Within DFT (r2SCAN), AuPdNb [I4mm] is found to have a convex hull distance ΔE_hull of 88 meV atom⁻¹, a cohesive energy per atom of 4.91 eV/atom, an electronic density of states at the Fermi level N(E_F) of 0.72 per eV per atom, a band-structure Sommerfeld coefficient γ_band of 5.10 mJ/(mol K²), a crystallographic density D_x of 13.27 g/cc and a DFT+SOC formation energy of -0.268 eV/atom.

Within DFT (r2SCAN), ScS [P63/mmc] is found to have a convex hull distance ΔE_hull of 100 meV atom⁻¹, a cohesive energy per atom of 5.51 eV/atom, an electronic density of states at the Fermi level N(E_F) of 0.43 per eV per atom, a band-structure Sommerfeld coefficient γ_band of 2.02 mJ/(mol K²) and a crystallographic density D_x of 3.58 g/cc. When ScS (Fm-3m) is measured, the Sommerfeld coefficient is 5.16 mJ/(mol K²) (below 9 K, from the specific heat, on a polycrystal) and the density is 3.59 g/cm³ (pycnometry).

Bi2In2Ba [P63/mmc] was studied in r2SCAN+rVV10, where its convex hull distance ΔE_hull equals 14 meV atom⁻¹, its cohesive energy per atom equals 3.05 eV/atom, its electronic density of states at the Fermi level N(E_F) equals 0.008 per eV per atom, its band-structure Sommerfeld coefficient γ_band equals 0.095 mJ/(mol K²), its crystallographic density D_x equals 6.97 g/cc and its DFT+SOC formation energy equals -0.514 eV/atom.

ScTi2Ni9 [P4/mmm] was studied in DFT (r2SCAN), where its convex hull distance ΔE_hull equals 8 meV atom⁻¹, its cohesive energy per atom equals 5.04 eV/atom, its electronic density of states at the Fermi level N(E_F) equals 0.44 per eV per atom, its band-structure Sommerfeld coefficient γ_band equals 12.4 mJ/(mol K²) and its crystallographic density D_x equals 7.92 g/cc.

Within DFT (r2SCAN), Sc3SiSe2 [C2/c] is found to have a convex hull distance ΔE_hull of 0.0 meV atom⁻¹, a cohesive energy per atom of 5.18 eV/atom, an electronic density of states at the Fermi level N(E_F) of 0.31 per eV per atom, a band-structure Sommerfeld coefficient γ_band of 4.44 mJ/(mol K²) and a crystallographic density D_x of 4.33 g/cc.

Within DFT (r2SCAN), cubic Yb4As3 is found to have a convex hull distance ΔE_hull of 0.0 meV atom⁻¹, a cohesive energy per atom of 3.89 eV/atom, an electronic density of states at the Fermi level N(E_F) of 2.10 per eV per atom, a band-structure Sommerfeld coefficient γ_band of 34.72 mJ/(mol K²), a crystallographic density D_x of 9.08 g/cc and a DFT+SOC formation energy of -1.521 eV/atom. In the lab, it shows a density of 8.977 g/cm³ (anti-Th3P4 type, X-ray diffraction). In the lab, Yb4As3 (trigonal charge-ordered, R3c) shows a Sommerfeld coefficient of 205.1 mJ/(mol K²) (low-temperature T-linear term, low carrier density).

Within DFT (r2SCAN), Co2AsP [Pmn21] is found to have a convex hull distance ΔE_hull of 76 meV atom⁻¹, a cohesive energy per atom of 4.26 eV/atom, an electronic density of states at the Fermi level N(E_F) of 0.32 per eV per atom, a band-structure Sommerfeld coefficient γ_band of 3.00 mJ/(mol K²) and a crystallographic density D_x of 7.59 g/cc.

Pt3Tm5 [P63/mcm] was studied in DFT (r2SCAN) (remark: 4f levels left out), where its convex hull distance ΔE_hull equals 32 meV atom⁻¹, its electronic density of states at the Fermi level N(E_F) equals 0.80 per eV per atom, its band-structure Sommerfeld coefficient γ_band equals 15.04 mJ/(mol K²), its crystallographic density D_x equals 13.24 g/cc and its DFT+SOC formation energy equals -1.151 eV/atom.